Calculations on orthorhombic Ti2VC3 (Immm) with anisotropic Eliashberg theory in PBEsol yield a Tc (aniso. Eliashberg) of 3.2 K.
With r2SCAN and r2SCAN+rVV10, we obtain for Cs2Ba3Cu2Sb2S10 (C2/m) an optical dielectric constant of 5.61, an ionic dielectric constant of 6.32, an index of refraction (n) of 2.37, an optical anisotropy Δn of 0.310, a R (below Eg) of 0.165 and an electronic polarizability of 72.2 Å³ per formula unit.
Calculations on tetragonal MgSeO4 (I-4) with PBEsol yield a lowest zone-centre optic mode frequency (negative when imaginary) of 94.64 cm-1, a ⟨ε∞⟩ of 2.209, a n_avg (long-wavelength limit, mean over directions) of 1.486 and a signed birefringence (nε − nω) of 0.007.
With r2SCAN, we obtain for MgIrAuZn (Pmmm) a calculated energy gap of 0.0 eV.
With r2SCAN, we obtain for CaScPt2Ga4 (Amm2) a 3d orbital population per Sc atom (occupied states) of 1.8, a Sc 3d-band center vs. EF (occupied states) of -2.04 eV, a 5d orbital population per Pt atom (occupied states) of 9.0, a Pt 5d-band center vs. EF (occupied states) of -3.73 eV, a 4s orbital population per Ga atom (occupied states) of 1.2 and a Ga 4s-band center vs. EF (occupied states) of -6.72 eV.
With r2SCAN+rVV10, we obtain for monoclinic C11H14ClNOS (P21) an avg. Bader charge (C) of 0.05 e, an avg. Bader charge (H) of 0.05 e, an avg. Bader charge (O) of -1.33 e, an avg. Bader charge (N) of -1.38 e, an avg. Bader charge (S) of 1.70 e and an avg. Bader charge (Cl) of -0.25 e.
Calculations on monoclinic MnSc2CrO6 (P21/c) with r2SCAN+U yield a specific heat cv at 298 K of 0.634 kJ/(kg K).
With HSE06 + SOC, we obtain for the GaP0.0625As0.9375/In0.4375Al0.4375Ga0.125P interface (substrate: GaAs(001)) an Ev(GaAs0.9375P0.0625) - Ev(In0.4375Al0.4375Ga0.125P) of 0.703 eV, a calculated band gap of GaP0.0625As0.9375 of 1.354 eV and a calculated band gap of In0.4375Al0.4375Ga0.125P of 2.164 eV.
Calculations on rhombohedral YScAu4Ga2 (R-3m) with r2SCAN yield a resistivity–mean free path product along the worst axis of 13.3 ×10⁻¹⁶ Ω m².
Calculations on electron transport in tetragonal AgGa3As2Se2 (P-4m2) with r2SCAN + SOC (remark: The undoped crystal's own electrons and holes change the coefficient by 10 μV/K or more up to 10¹⁸ per cm³ at 900 K, and the second set's often at heavier doping and lower temperature too. Those values hang on the gap, and on giving electrons and holes the same relaxation time. r2SCAN usually makes a gap too narrow. HSE06 gives these bands a gap of 0.87 eV) yield a peak thermoelectric power factor per relaxation time at room temperature of 0.96 ×10¹⁰ W/(m K² s), a peak thermoelectric power factor per relaxation time at 600 K of 4.2 ×10¹⁰ W/(m K² s) and a peak thermoelectric power factor per relaxation time at 900 K of 12 ×10¹⁰ W/(m K² s).
With r2SCAN, we obtain for orthorhombic SrFe2OSe2 (Pmmn) a maximum sphere-projected spin moment of 2.97 Bohr magnetons and an energy by which the best altermagnetic configuration is favored over the best non-altermagnetic one of -10 meV per magnetic atom. As measured, SrFe2OSe2 (Pmmn) has an ordered moment of 3.5 μB (for Fe, 10 K, neutron powder diffraction).
Calculations on rhombohedral BaNi2V2O8(01-15) (R-3) (O-terminated, with 2 O beneath, from the bulk band edges) with r2SCAN+U yield a VBM depth below vacuum of 7.3 eV.